PBEsol+DMFT at 600 K with a fixed double counting, paramagnetic predicts that Hf<sub>2</sub>TiN (Immm, No. 71) has a paramagnetic DMFT band gap of 0.0 eV, a ratio of the DMFT effective mass to the band mass of 1.09, a γ<sub>DMFT</sub> per f.u. of 5.3 mJ/(mol K²), a max. local √⟨m_z²⟩ (DMFT) of 1.54 μB and a largest screened local moment along one axis from paramagnetic DMFT of 0.11 μB. r2SCAN+DMFT at 600 K with a fixed double counting, paramagnetic gives Ti<sub>2</sub>NiRh<sub>5</sub> (Pbam, No. 55) a paramagnetic DMFT band gap of 0.0 eV, a ratio of the DMFT effective mass to the band mass of 1.18, a γ<sub>DMFT</sub> per f.u. of 16.2 mJ/(mol K²), an instantaneous local moment from dynamical mean-field theory of 1.536 μB and a long-time μ<sub>loc</sub> (DMFT) of 0.11 μB. PBEsol+DMFT at 600 K with a fixed double counting, paramagnetic gives Ti<sub>2</sub>CuIn (I4/mmm, No. 139) a paramagnetic DMFT band gap of 0.0 eV, a ratio of the DMFT effective mass to the band mass of 1.40, a γ<sub>DMFT</sub> per f.u. of 14.6 mJ/(mol K²), a max. local √⟨m_z²⟩ (DMFT) of 1.71 μB and a largest screened local moment along one axis from paramagnetic DMFT of 0.42 μB. r2SCAN+DMFT at 600 K with a fixed double counting, paramagnetic gives TiVN<sub>2</sub> (R-3m, No. 166) (double counting: fixed, bands: r2scan, kelvin: 600) a paramagnetic DMFT band gap of 0.0 eV, a largest screened local moment along one axis from paramagnetic DMFT of 0.55 μB and a max. local √⟨m_z²⟩ (DMFT) of 1.85 μB. PBEsol+DMFT at 600 K with a fixed double counting, paramagnetic predicts that TiW<sub>7</sub> (Im-3m, No. 229) has a paramagnetic DMFT band gap of 0.0 eV, a ratio of the DMFT effective mass to the band mass of 1.01, a γ<sub>DMFT</sub> per f.u. of 6.1 mJ/(mol K²), a max. local √⟨m_z²⟩ (DMFT) of 1.58 μB and a largest screened local moment along one axis from paramagnetic DMFT of 0.03 μB. r2SCAN+DMFT at 600 K with a fixed double counting, paramagnetic predicts that Ti<sub>5</sub>In<sub>4</sub>Al (P4/mmm, No. 123) (double counting: fixed, bands: r2scan, kelvin: 600) has a paramagnetic DMFT band gap of 0.0 eV, a ratio of the DMFT effective mass to the band mass of 1.36, a γ<sub>DMFT</sub> per f.u. of 25.6 mJ/(mol K²), a largest screened local moment along one axis from paramagnetic DMFT of 0.36 μB and a max. local √⟨m_z²⟩ (DMFT) of 1.63 μB. r2SCAN+DMFT at 600 K with a fixed double counting, paramagnetic predicts that LuYVMnC<sub>3</sub> (Cm, No. 8) (double counting: fixed, bands: r2scan, kelvin: 600) has a paramagnetic DMFT band gap of 0.0 eV, a largest screened local moment along one axis from paramagnetic DMFT of 0.81 μB and a max. local √⟨m_z²⟩ (DMFT) of 2.14 μB. r2SCAN+DMFT at 600 K with a fixed double counting, paramagnetic predicts that CoTi2S4 (C2/m) has a paramagnetic DMFT band gap of 0.0 eV, an instantaneous local moment from dynamical mean-field theory of 1.709 μB and a long-time μ<sub>loc</sub> (DMFT) of 1.33 μB. PBEsol+DMFT at 600 K with a fixed double counting, paramagnetic predicts that TiHg<sub>2</sub> (P6/mmm, No. 191) has a paramagnetic DMFT band gap of 0.0 eV, a ratio of the DMFT effective mass to the band mass of 1.83, a γ<sub>DMFT</sub> per f.u. of 15.1 mJ/(mol K²), a max. local √⟨m_z²⟩ (DMFT) of 1.97 μB and a largest screened local moment along one axis from paramagnetic DMFT of 0.94 μB. PBEsol+DMFT at 600 K, paramagnetic gives La<sub>4</sub>Nb<sub>6</sub>O<sub>19</sub> (I23, No. 197) (double counting: following, bands: pbesol, kelvin: 600) a paramagnetic DMFT band gap of 0.0 eV, a ratio of the DMFT effective mass to the band mass of 1.32, a γ<sub>DMFT</sub> per f.u. of 33.5 mJ/(mol K²), a largest screened local moment along one axis from paramagnetic DMFT of 0.22 μB and a max. local √⟨m_z²⟩ (DMFT) of 1.42 μB. r2SCAN+DMFT at 600 K with a fixed double counting, paramagnetic predicts that Fe6AlSn (P-6m2) (double counting: fixed, bands: r2scan, kelvin: 600) has a paramagnetic DMFT band gap of 0.0 eV, a largest screened local moment along one axis from paramagnetic DMFT of 1.60 μB and a max. local √⟨m_z²⟩ (DMFT) of 2.24 μB. r2SCAN+DMFT at 600 K with a fixed double counting, paramagnetic gives 2H-vanadium disulfide (double counting: fixed, bands: r2scan, kelvin: 600) a paramagnetic DMFT band gap of 0.0 eV, a ratio of the DMFT effective mass to the band mass of 1.47, a γ<sub>DMFT</sub> per f.u. of 10.8 mJ/(mol K²), a largest screened local moment along one axis from paramagnetic DMFT of 0.44 μB and a max. local √⟨m_z²⟩ (DMFT) of 1.78 μB. PBEsol+DMFT at 600 K with a fixed double counting, paramagnetic predicts that Co₂NaSe₂ (I4/mmm, tetragonal) (double counting: fixed, bands: pbesol, kelvin: 600) has a paramagnetic DMFT band gap of 0.0 eV, a ratio of the DMFT effective mass to the band mass of 1.87, a γ<sub>DMFT</sub> per f.u. of 41.1 mJ/(mol K²), a largest screened local moment along one axis from paramagnetic DMFT of 0.62 μB and a max. local √⟨m_z²⟩ (DMFT) of 1.56 μB. PBEsol+DMFT at 600 K with a fixed double counting, paramagnetic gives Fe<sub>6</sub>NiRh<sub>4</sub>Ga (P4/mmm, No. 123) a paramagnetic DMFT band gap of 0.0 eV, a max. local √⟨m_z²⟩ (DMFT) of 2.95 μB and a largest screened local moment along one axis from paramagnetic DMFT of 2.79 μB. PBEsol+DMFT at 600 K with a fixed double counting, paramagnetic predicts that Ni<sub>2</sub>Pd<sub>4</sub>Te (P4/mmm, No. 123) (double counting: fixed, bands: pbesol, kelvin: 600) has a paramagnetic DMFT band gap of 0.0 eV, a largest screened local moment along one axis from paramagnetic DMFT of 0.68 μB and a max. local √⟨m_z²⟩ (DMFT) of 1.05 μB. r2SCAN+DMFT at 600 K with a fixed double counting, paramagnetic gives L12 MnZn<sub>3</sub> (double counting: fixed, bands: r2scan, kelvin: 600) a paramagnetic DMFT band gap of 0.0 eV and a max. local √⟨m_z²⟩ (DMFT) of 2.68 μB. PBEsol+DMFT at 600 K with J = 0.85 eV and a fixed double counting, paramagnetic gives TiMnFeGa (F-43m, No. 216) (j: 0.85, double counting: fixed, bands: pbesol, kelvin: 600) a paramagnetic DMFT band gap of 0.0 eV, a largest screened local moment along one axis from paramagnetic DMFT of 2.14 μB and a max. local √⟨m_z²⟩ (DMFT) of 2.72 μB. r2SCAN+DMFT at 600 K with a fixed double counting, paramagnetic predicts that Zr<sub>2</sub>FeRh (Fm-3m, No. 225) (double counting: fixed, bands: r2scan, kelvin: 600) has a paramagnetic DMFT band gap of 0.0 eV, a ratio of the DMFT effective mass to the band mass of 1.38, a largest screened local moment along one axis from paramagnetic DMFT of 0.50 μB and a max. local √⟨m_z²⟩ (DMFT) of 1.75 μB. r2SCAN+DMFT at 600 K with a fixed double counting, paramagnetic predicts that CrFeAs<sub>2</sub> (Pnnm, No. 58) (double counting: fixed, bands: r2scan, kelvin: 600) has a paramagnetic DMFT band gap of 0.0 eV, a largest screened local moment along one axis from paramagnetic DMFT of 2.76 μB and a max. local √⟨m_z²⟩ (DMFT) of 3.13 μB. PBEsol+DMFT at 600 K with a fixed double counting, paramagnetic gives Co<sub>3</sub>Si (Fm-3m, No. 225) (double counting: fixed, bands: pbesol, kelvin: 600) a paramagnetic DMFT band gap of 0.0 eV, a largest screened local moment along one axis from paramagnetic DMFT of 1.61 μB and a max. local √⟨m_z²⟩ (DMFT) of 1.85 μB. In the lab, Co3Si (phase not stated) shows a band gap of 0 eV (metallic, no gap). PBEsol+DMFT at 600 K with no U on the anions and a fixed double counting, paramagnetic predicts that NiGaS<sub>2</sub> (I2<sub>1</sub>2<sub>1</sub>2<sub>1</sub>, No. 24) (double counting: fixed, bands: pbesol, kelvin: 600) has a paramagnetic DMFT band gap of 0.4 eV, a largest screened local moment along one axis from paramagnetic DMFT of 0.86 μB and a max. local √⟨m_z²⟩ (DMFT) of 1.03 μB. r2SCAN+DMFT at 600 K with J = 1 eV and a fixed double counting, paramagnetic gives MoMn2 (P63/mmc) (j: 1.0, double counting: fixed, bands: r2scan, kelvin: 600) a paramagnetic DMFT band gap of 0.0 eV, a largest screened local moment along one axis from paramagnetic DMFT of 1.63 μB and a max. local √⟨m_z²⟩ (DMFT) of 2.68 μB. r2SCAN+DMFT at 600 K with a fixed double counting, paramagnetic gives Co2FeGa (Fm-3m) a paramagnetic DMFT band gap of 0.0 eV, a max. local √⟨m_z²⟩ (DMFT) of 2.82 μB and a largest screened local moment along one axis from paramagnetic DMFT of 2.60 μB. In experiments on it, the band gap is 0 eV (metallic, no gap). PBEsol+DMFT at 600 K with a fixed double counting, paramagnetic predicts that CrSe2 (P-3m1) (double counting: fixed, kelvin: 600) has a paramagnetic DMFT band gap of 0.0 eV, a largest screened local moment along one axis from paramagnetic DMFT of 2.70 μB and a max. local √⟨m_z²⟩ (DMFT) of 3.11 μB. Experiment gives CrSe2 (1H (trigonal prismatic) monolayer, P63/mmc) a band gap of 0.75 eV (monolayer, film, nanostructure, scanning tunneling spectroscopy). PBEsol+DMFT at 600 K with a fixed double counting, paramagnetic predicts that Ti<sub>2</sub>CoPd<sub>5</sub> (I4/mmm, No. 139) (double counting: fixed, bands: pbesol, kelvin: 600) has a paramagnetic DMFT band gap of 0.0 eV, a ratio of the DMFT effective mass to the band mass of 1.89, a γ<sub>DMFT</sub> per f.u. of 35.1 mJ/(mol K²), a largest screened local moment along one axis from paramagnetic DMFT of 0.72 μB and a max. local √⟨m_z²⟩ (DMFT) of 1.61 μB. r2SCAN+DMFT at 600 K with a fixed double counting, paramagnetic gives ScFeGe (P-62m) a paramagnetic DMFT band gap of 0.0 eV, a max. local √⟨m_z²⟩ (DMFT) of 2.11 μB and a long-time μ<sub>loc</sub> (DMFT) of 1.27 μB. PBEsol+DMFT at 600 K with a fixed double counting, paramagnetic predicts that Mn<sub>3</sub>Al (I4/mmm, No. 139) has a paramagnetic DMFT band gap of 0.0 eV, an instantaneous local moment from dynamical mean-field theory of 3.203 μB and a long-time μ<sub>loc</sub> (DMFT) of 2.84 μB. PBEsol+DMFT at 600 K, paramagnetic predicts that CrHfN (P4/nmm, No. 129) (double counting: following, bands: pbesol, kelvin: 600) has a paramagnetic DMFT band gap of 0.0 eV, a ratio of the DMFT effective mass to the band mass of 1.39, a γ<sub>DMFT</sub> per f.u. of 5.4 mJ/(mol K²), a long-time μ<sub>loc</sub> (DMFT) of 0.41 μB and an instantaneous local moment from dynamical mean-field theory of 2.07 μB. r2SCAN+DMFT at 600 K with a fixed double counting, paramagnetic predicts that CsV<sub>3</sub>Se<sub>3</sub> (P2<sub>1</sub>/m, No. 11) (double counting: fixed, kelvin: 600) has a paramagnetic DMFT band gap of 0.0 eV. PBEsol+DMFT at 600 K with a fixed double counting, paramagnetic gives MnAl<sub>6</sub> (Cmcm, No. 63) a paramagnetic DMFT band gap of 0.0 eV, a ratio of the DMFT effective mass to the band mass of 1.25, a γ<sub>DMFT</sub> per f.u. of 5.8 mJ/(mol K²), an instantaneous local moment from dynamical mean-field theory of 1.918 μB and a long-time μ<sub>loc</sub> (DMFT) of 0.28 μB. Measurements on it find a band gap of 0 eV (metallic, no gap). r2SCAN+DMFT at 600 K with a fixed double counting, paramagnetic gives Mn<sub>2</sub>Ga<sub>5</sub> (P4/mbm, No. 127) a paramagnetic DMFT band gap of 0.0 eV, a max. local √⟨m_z²⟩ (DMFT) of 2.78 μB and a long-time μ<sub>loc</sub> (DMFT) of 2.19 μB. r2SCAN+DMFT at 600 K with a fixed double counting, paramagnetic gives marcasite-type cobalt diselenide (double counting: fixed, bands: r2scan, kelvin: 600) a paramagnetic DMFT band gap of 0.0 eV, a largest screened local moment along one axis from paramagnetic DMFT of 0.71 μB and a max. local √⟨m_z²⟩ (DMFT) of 1.48 μB. When CoSe2 (phase not stated) is measured, the band gap is 0 eV (a metal, no gap).